Computed values

BN [F-43m], -1.2% uniaxial strain along [110] by r2SCAN meta-GGA (remark: without LO-TO splitting) -> top optical phonon 1074 cm⁻¹ [experiment: unstrained BN (zinc blende (cubic), F-43m): highest zone-centre phonon = 1056 cm⁻¹ (Raman scattering)]